First-principles data

r2SCAN+rVV10 predicts that BiInTe2 (space group R-3m) has a calculated E_gap of 0.0 eV.
r2SCAN meta-GGA predicts that Ca4LaPd5 (space group P4/mmm) has a calculated E_gap of 0.0 eV.
r2SCAN meta-GGA predicts that ordered Mg0.5Zn0.5Sc(110) surface (space group P4mm) (11.1 Å thick) has a calculated E_gap of 0.0 eV.
r2SCAN+rVV10 predicts that Au3Sb2Te2 (space group P-1) has a calculated E_gap of 0.0 eV.
r2SCAN meta-GGA gives Sr2ZrTiO6 (space group Fm-3m) a calculated E_gap of 2.9 eV.
r2SCANh predicts that DyLuS3 (space group Pnma) (no spin) (remark: 4f levels left out) has a calculated E_gap of 3.1 eV.
HSE06 hybrid DFT gives AgZnF5 (space group P-1) a calculated E_gap of 1.4 eV.
rMS-RPBEl predicts that PbTe2 (space group I4/mcm) has a calculated E_gap of 0.0 eV.
r2SCAN meta-GGA gives ordered Mg0.25Cd0.25Hg0.5Te0.125Se0.875 (space group I4mm) a calculated E_gap of 0.0 eV.
PBEsol+SOC predicts that SrCoRuGe2 (space group I-4m2) has a calculated E_gap of 0.0 eV.
HSE06 hybrid DFT gives Hf3TaAl2C2 (space group P-6m2) a calculated E_gap of 0.0 eV.
HSE06 hybrid DFT gives NbMoW6 (space group Pmmm) ((1+1) SL) a calculated E_gap of 0.0 eV.
HSE06 hybrid DFT predicts that Rb3AgI2 (space group Immm) has a calculated E_gap of 2.5 eV.
HSE06 hybrid DFT gives K2Pb2Se2S (space group C2/m) a calculated E_gap of 1.2 eV.
HSE06 hybrid DFT predicts that AgAu4In (space group Cmmm) has a calculated E_gap of 0.0 eV.
HSE06 hybrid DFT gives Li3UN3 (space group Pm-3m) a calculated E_gap of 1.0 eV.
r2SCAN meta-GGA predicts that Li2Ba2TcO6 (space group R-3m) has a calculated E_gap of 0.0 eV.
Measurements on Ni3In (P63/mmc) at ambient pressure find a band gap of 0 eV (a metal, no gap). HSE06 hybrid DFT predicts that D019 Ni3In (at p = 8 GPa) has a calculated E_gap of 0.0 eV.
HISS predicts that B19 MoPt (under +1.2% shear between [010] and [001]) has a calculated E_gap of 0.0 eV.
r2SCAN meta-GGA gives YBS3 (space group P21/c) a calculated E_gap of 2.3 eV.
r2SCAN meta-GGA gives ordered Mg0.75Zn0.25O (space group Pm-3m) a calculated E_gap of 3.0 eV.
HSE06 hybrid DFT gives SrMnN2 (space group Cmce) a calculated E_gap of 0.9 eV.
HSE06 hybrid DFT gives BaSr3O3 (space group Imm2) (+0.5% biaxial strain in the (001) plane) a calculated E_gap of 0.6 eV.
r2SCAN meta-GGA gives NiTiSnS3 (space group P21/m) a calculated E_gap of 0.1 eV.